Simulation summary

According to r²SCAN+rVV10, TbBiTe3 (Fddd) has a volume of 36.1 Å³ per atom.

According to r²SCAN, Pd3HgTl2 (P6/mmm) has a magnetic moment of 0.00 Bohr magnetons per atom.

According to r²SCAN+rVV10, Ba2ThP2S (P-3m1) has a density ρ of 5.44 g/cm³, an E_compound − E_competing phases of 9 meV per atom and a cohesive energy (E_coh) of 5.36 eV/atom.

Experimentally, KTaO3 (Pm-3m) has a bulk modulus of 230 GPa. At the GGA-PBEsol level, KTaO3 (Pm-3m) shows a B_0 of 204 GPa.

At the r²SCAN level, Rb2KScF6 (I4/m) shows a magnetic moment of 0.00 Bohr magnetons per atom.

When LaS (Fm-3m) at ambient pressure is measured, the volume is 25.08 Å³/atom (diffraction). At the PET-OMAD-S (machine-learned potential) level, rock-salt LaS (Fm-3m) (at 0.5 GPa) shows a volume of 24.6 Å³ per atom.

According to r²SCAN, Sr3Al2W2O12 (P-4m2) has a density ρ of 6.49 g/cm³, an E_compound − E_competing phases of 54 meV per atom and a cohesive energy (E_coh) of 6.29 eV/atom.

When bulk SnO2 (P42/mnm) is measured, the band gap is 3.62 eV (300 K). According to HSE06@PBE, the (100) face of rutile SnO2 (P42/mnm) (7.2 Å film) has a calculated minimum direct band gap of 3.273 eV.

In experiments on PbS (Fm-3m), the formation enthalpy is -98.32 kJ/mol (single crystal, 298.15 K). At the r²SCAN level, PbS (R3m) shows a formation energy per atom of -0.51 eV/atom.

At the r²SCAN level, LiTi2Al (Fm-3m) shows a volume of 16.3 Å³ per atom.

According to rev-vdW-DF2, ordered BSe0.5S0.5 (P3m1) has an interlayer slip barrier (harder-to-shear interface if there are two) of 1.22 meV Å⁻².

According to r²SCAN+rVV10, InZrCl4F (Pmmn) has a formation energy per atom of -2.18 eV/atom.

According to r²SCAN+D4, the (110) face of BOF (Pmn21) has a γ_surf of 0.21 J m⁻².

According to r²SCAN, TiRuTe (F-43m) has an ε_s of 29.3.

At the r²SCAN level, UAuSn (P-6m2) shows a formation energy per atom of -0.42 eV/atom.

According to GFN1-xTB (tight binding), InGaN2 (P3m1) has a volume of 15.0 Å³ per atom.

At the spin-polarised G0W0 from HSE06 (with PBEsol+U's spin-orbit coupling added) level, CaFe2Se4 (I422) (start: HSE06) shows an E_g (HSE06+G0W0+SOC) of 2.20 eV.

At the r²SCAN, of the electrons alone, at long wavelengths level, Rb2MgCl4 (I4/mmm) shows a birefringence δ of 0.009 and a refractive index of 1.585.

According to PET-OMAD-S (machine-learned potential), ordered Mg0.25Cd0.75Te (Cm) has an arithmetic mean of the Voigt and Reuss shear moduli of 12.34 GPa, a Hill Young's modulus E_H of 33.46 GPa, a highest zone-center phonon frequency of the computed cell of 249.3 cm⁻¹, a mixing energy relative to CdTe and MgTe in the P63mc structure of 2.819 meV per atom, a VRH Poisson's ratio of 0.355 and a speed of sound (longitudinal, polycrystalline) of 3.216 km/s.

At the GGA-PBE level, Sc7As3 (P63mc) shows a volume of 21.1 Å³ per atom.

At the r²SCAN level, Cs2KZrF6 (I4/mmm) shows a density ρ of 4.16 g/cm³, an E_compound − E_competing phases of 60 meV per atom and a cohesive energy (E_coh) of 4.62 eV/atom.

At the HSE06 level, KNaHF (R3m) shows a calculated E_g^dir of 5.92 eV.

At the GGA-PBEsol level, the (11-20) surface of alpha-Zr (P63/mmc) (9.6 Å film) shows a density of states N(E) averaged over approximately E_F ± 0.4 eV of 1.397 states/eV per atom.

At the r²SCAN+D4 level, (SCl2F)(AsF6) (P21) shows a formation energy per atom of -1.75 eV/atom.